Calculations on orthorhombic MnNi$_{2}$Ge$_{3}$ (Pnma) with DFT-r2SCAN yield a volumetric mass density of 7.70 g/cm3, a decomposition energy (negative if stable) of 55 meV per atom, a cohesion energy of 4.23 eV/atom and a density of states at the Fermi energy of 0.33 per eV per atom.
Calculations on TiPtIn (P-62m) with DFT-PBEsol yield a net spin moment of 0.1 μ_B/atom.
Calculations on tetragonal BaMgPt$_{2}$Si (I$\bar{4}$m2) with TM yield a D(E) averaged from about 0.2 eV below to about 0.2 eV above E$_{F}$ of 0.569 states/eV per atom.
Calculations on rhombohedral SnGe$_{3}$O$_{4}$ (R3) with DFT-HSE06 yield an atomic volume of 15 Å³ per atom.
Calculations on $\mathrm{Mn_{Ti}}$ in tetragonal Ti$_{2}$TaSn (P4$_{2}$/mmc) (1-in-16 replacement) with DFT-HSE06 yield a near-E$_{F}$ spin polarization of 1.11 % and a maximum local spin moment of 4.044 μ_B.
Calculations on monoclinic SeF$_{4}$ (P2$_{1}$) with vdW-DF-cx (remark: doubtful: it relaxed to a cell whose proportions differ from the given one's by over 8%) yield a lowest optical phonon frequency at Γ (imaginary shown as negative) of 48.44 1/cm.
With DFT-r2SCAN, we obtain for pyrite-type OsS$_{2}$ an electron DOS mass m$_{de}$ of 0.26 m0, an effective density of states in the conduction band at 300 K of 3.3e+18 cm^-3, an energy difference between the first and second conduction bands of 1.93 eV, a hole eff. mass of 0.94 m0, a valence band DOS mass of 3.1 m0 and an effective valence band density of states (300 K) of 1.4e+20 cm^-3.
With BLYP, we obtain for tetragonal HfTaIn$_{4}$ (P4/mmm) a ΔH$_{f}$ of 0.1 eV/atom.
With r2SCAN+rVV10, we obtain for orthorhombic Rb$_{3}$PS$_{4}$ (Pnma) a maximum phonon wavenumber of 571 1/cm, a highest zone-center longitudinal optical phonon frequency of 571 1/cm, an arithmetic mean of the phonon frequencies of 189 1/cm, a Debye temperature from the mean lattice vibrational frequency of 362 K, a width of the widest forbidden frequency range between phonon bands of 145 1/cm and a zero-point vibrational energy (ZPVE) of 35.1 meV per atom.
Calculations on hcp Sn with DFT-HSE06 yield a D(E) averaged from about 0.4 eV below to about 0.4 eV above E$_{F}$ of 0.466 states/eV per atom.
Calculations on $\mathrm{V_{N}}$ in tetragonal Sr$_{2}$CaBN$_{3}$ (P4/mmm) (Wyckoff position 1a (0, 0, 0)) with r2SCAN with HSE06 band edges (remark: further charges may be stable) yield a ZPL energy for hole capture by the +1 charge state of 1.32 eV, a relaxation energy E$_{rel}$ (hole capture, initial charge +1) of 0.48 eV, a mean phonon energy ħω for hole capture at q = +1 of 41 meV, a lower bound on the electron–phonon coupling strength (Huang–Rhys S) for hole capture at defect charge +1 of 11.6, a classical hole capture barrier (q = +1) of 0.37 eV and an emission peak energy for radiative hole capture in charge state +1 of 0.84 eV.
Calculations on CsGdHgSe3 (Cmcm) with r2SCANh yield a unit-cell parameter a of 4.304 Å, a b lattice parameter of 16.082 Å and a unit cell dimension c of 11.199 Å. In experiments on it, a = 4.238, b = 15.73, c = 11.011 Å (153 K, diffraction, on the paper's own axes).
With DFT-HSE06, we obtain for tetragonal CaHF (P4$_{2}$22) an atomic volume of 14 Å³ per atom.
With DFT-r2SCAN, we obtain for bismuth iron garnet (Bi$_{3}$Fe$_{5}$O$_{12}$) a volumetric mass density of 7.30 g/cm3, a decomposition energy (negative if stable) of 4 meV per atom and a cohesion energy of 4.75 eV/atom.
Calculations on monoclinic Tl$_{3}$InSe$_{2}$ (C2/m) with r2SCAN+rVV10 yield an average Bader volume of Tl of 31.9 Å3, an average Bader volume of In of 28.3 Å3 and an average Bader volume of Se of 30.5 Å3.
Calculations on cubic Ra$_{2}$GdPaO$_{6}$ (Fm$\bar{3}$m) with DFT-r2SCAN yield a saturation magnetization of 0.46 T.